{"compound": "CoAsO₄", "space_group": "I4₁md, tetragonal", "method": "r2SCAN+U", "nearest neighbours (As–O) [Å]": 1.78, "nearest neighbours (Co–O) [Å]": 1.86}
{"compound": "rhabdophane-type LaPO₄", "system": "valence-band holes", "method": "r2SCAN + spin-orbit coupling", "remark": "The holes are so heavy that they may hop rather than move in bands, which the calculation assumes", "Seebeck coefficient at 900 K (doping 1e+18 per cm³) [μV/K]": 837, "Seebeck coefficient at 900 K (doping 1e+19 per cm³) [μV/K]": 638, "Seebeck coefficient at 900 K (doping 1e+20 per cm³) [μV/K]": 440, "Seebeck coefficient at 900 K (doping 1e+21 per cm³) [μV/K]": 244}
{"compound": "yttrium arsenide (Y₄As₃)", "space_group": "R3̄m, rhombohedral", "method": "DFT (r2SCAN)", "net moment [μB/atom]": 0.00}
{"compound": "calcium aluminum silicide (Ca₃Al₂Si₂)", "space_group": "Immm, orthorhombic", "method": "DFT (r2SCAN)", "mean Bader charge (Ca) [e]": 1.36, "mean Bader charge (Si) [e]": -2.47}
{"compound": "BaSrHfZrO₆", "space_group": "F4̄3m, cubic", "method": "DFT (r2SCAN)", "calculated band gap [eV]": 4.02}
{"compound": "rutile SnO₂", "space_group": "P4₂/mnm, tetragonal", "method": "DFT (LDA)", "calculated band gap [eV]": 1.06, "measured": "band gap 3.6 eV (300 K, optical)"}
{"compound": "La2SI2", "space_group": "R-3m", "method": "r2SCAN+rVV10", "states at the Fermi level per eV per atom of its element (La 5d)": 0.52, "states at the Fermi level per eV per atom of its element (La 4f)": 0.11, "states at the Fermi level per eV per atom of its element (S 3p)": 0.018, "states at the Fermi level per eV per atom of its element (I 5p)": 0.027}
{"compound": "intermetallic NiIr", "space_group": "C2/m, monoclinic", "method": "DFT (r2SCAN)", "shear modulus [GPa]": 112, "Young's modulus [GPa]": 295, "Poisson ratio": 0.32, "density [g/cm³]": 16.6, "hydrostatic bulk modulus [GPa]": 270, "universal anisotropy index": 0.58}
{"compound": "lutetium titanium oxide (Lu₂Ti₄O₁₁)", "space_group": "C2/c, monoclinic", "method": "DFT (r2SCAN)", "hole Frohlich coupling": 6.44, "mean longitudinal polar phonon [meV]": 76}
{"compound": "hafnium titanium aluminum nitride (Hf₂Ti₄Al₃N₃)", "space_group": "C2/c, monoclinic", "method": "DFT (r2SCAN)", "energy of formation [eV/atom]": -1.26}
{"compound": "intermetallic ReRuOs", "space_group": "Ama2, orthorhombic", "method": "DFT (r2SCAN)", "energy of formation [eV/atom]": -0.08}
{"compound": "intermetallic VAg₃", "space_group": "I4/mmm, tetragonal", "method": "DFT (r2SCAN)", "remark": "not the ground state", "volume [Å³/atom]": 17.1}
{"compound": "SnP₂O₆", "space_group": "Pbca, orthorhombic", "method": "r2SCAN+rVV10", "energy above hull [meV/atom]": 23, "cohesive energy [eV/atom]": 5.22, "density [g/cm³]": 3.41, "formation energy with spin-orbit coupling [eV/atom]": -2.147, "measured": "SnP2O6 (amorphous): density 3.38 g/cm³ (296 K)"}
{"compound": "Lu2RuO6", "space_group": "Pc", "method": "DFT (r2SCAN)", "net moment [μB/atom]": 0.00}
{"compound": "strontium palladium gold germanide (SrPd₂AuGe)", "space_group": "P4/nmm, tetragonal", "method": "DFT (r2SCAN)", "energy of formation [eV/atom]": -0.66}
{"compound": "NaMg2V3O10", "space_group": "P-1", "method": "DFT (r2SCAN)", "remark": "without LO-TO splitting", "top optical phonon [cm-1]": 985}
{"compound": "Ir2ZnB2", "space_group": "I4/mmm", "method": "DFT (r2SCAN)", "plasma energy [eV]": 2.9, "root mean square Fermi speed [×10⁶ m/s]": 0.54, "coupling weighted logarithmic mean phonon energy [meV]": 19, "coupling weighted root mean square phonon energy [meV]": 39, "lambda times mean square phonon energy [meV²]": 170, "phonon energy below which half of lambda lies [meV]": 16}
{"compound": "intermetallic MoIr₈", "space_group": "I4/mmm, tetragonal", "method": "SG4", "density of states within about 0.2 eV of the Fermi level [states/eV per atom]": 0.789}
{"compound": "Zn₂SeS", "space_group": "R3m, rhombohedral", "system": "antisite sulfur on the zinc sublattice (S_{Zn}), on the 3a site, fractional coordinates 0, 0, 0", "method": "r2SCAN with HSE06 band edges", "remark": "further charges may be stable", "emission width at 300 K (hole capture at charge -2) [eV]": 0.43}
{"compound": "rubidium thallium antimonide (RbTlSb)", "space_group": "C2/m, monoclinic", "method": "r2SCAN+rVV10", "states at the Fermi level per eV per atom of its element (Tl 6s)": 0.032, "states at the Fermi level per eV per atom of its element (Tl 6p)": 0.14, "states at the Fermi level per eV per atom of its element (Sb 5s)": 0.044, "states at the Fermi level per eV per atom of its element (Sb 5p)": 0.23}
{"compound": "hafnium sulfide (HfS₂)", "space_group": "R3̄m, rhombohedral", "method": "DFT (r2SCAN)", "Frohlich mass (hole) [m_e]": 1.0, "Frohlich mass (electron) [m_e]": 0.59}
{"compound": "indium selenide (InSe₃)", "space_group": "P1, triclinic", "system": "selenium vacancy (V_{Se}), on the 1a site, fractional coordinates 0.98, 0.73, 0.35", "method": "r2SCAN+rVV10 with HSE06 band edges", "remark": "further charges may be stable", "zero phonon line (electron capture at charge +1) [eV]": 1.14, "relaxation energy (electron capture at charge +1) [eV]": 0.64, "emission peak if radiative (electron capture at charge +1) [eV]": 0.50, "emission width at 300 K (electron capture at charge +1) [eV]": 0.43}
{"compound": "intermetallic Ca₅Rh₂Ag₂", "space_group": "Cmce, orthorhombic", "method": "DFT (r2SCAN)", "colour CIELAB (L*)": 77, "colour CIELAB (a*)": 3, "colour CIELAB (b*)": 1, "colour CIELAB (C*)": 3}
{"compound": "Np(HPO₃)₂", "space_group": "C2/m, monoclinic", "method": "hybrid DFT (HSE06)", "calculated least direct gap [eV]": 3.94}
{"compound": "AuSb2Xe2F12", "space_group": "P-1", "method": "r2SCAN+rVV10", "elastic constant (C44) [GPa]": 8.3, "elastic constant (C55) [GPa]": 10.7, "elastic constant (C66) [GPa]": 14.0, "elastic constant (C14) [GPa]": 1.8, "elastic constant (C15) [GPa]": 4.1, "elastic constant (C16) [GPa]": -1.5}
{"compound": "VCo2Rh", "space_group": "P4/mmm", "method": "DFT (r2SCAN)", "states at the Fermi level per eV per atom of its element (V 3d)": 0.38, "states at the Fermi level per eV per atom of its element (Co 3d)": 0.76, "states at the Fermi level per eV per atom of its element (Rh 4d)": 0.27}
{"compound": "iron vanadium chloride (FeVCl₆)", "space_group": "C2/c, monoclinic", "method": "r2SCAN+U+rVV10", "gap slope with pressure [meV/GPa]": -55.3, "calculated gap slope with log volume [eV]": 0.96, "calculated least direct gap slope with log volume [eV]": 0.91, "log moment slope with log volume": 0.07, "hydrostatic bulk modulus [GPa]": 17.3}
{"compound": "intermetallic SrCoCuGa₂", "space_group": "P4/mmm, tetragonal", "method": "MACE-MPA-0 (machine-learned potential)", "lowest optical phonon at the zone centre (negative if imaginary) [cm⁻¹]": -32.01}
{"compound": "Sr₀.₃₇₁Ba₀.₆₂₉O₂", "space_group": "I4/mmm, tetragonal", "system": "chemically disordered alloy", "method": "DFT (r2SCAN)", "mixing energy [meV/atom]": 10.4, "interaction parameter [eV per shared site]": 0.134, "density [g/cm³]": 5.30, "volume above Vegard's law [%]": 1.2}
{"compound": "C4H8N2O2Se", "space_group": "P-1", "system": "+0.5% biaxial strain in the (010) plane", "method": "HSE06+D3", "calculated smallest direct gap [eV]": 3.508, "hole mass (harmonic mean over directions) [m_e]": 4.043, "mean in-plane stress, positive in tension [GPa]": 0.143}
{"compound": "PbZnSe2", "space_group": "Cm", "method": "PET-OMAD-S (machine-learned potential)", "remark": "without LO-TO splitting", "top optical phonon [cm-1]": 219}
{"compound": "CrNbN", "space_group": "P4/nmm", "method": "DFT (r2SCAN)", "permittivity at 633 nm (ε1)": 12, "permittivity at 633 nm (ε2)": 19}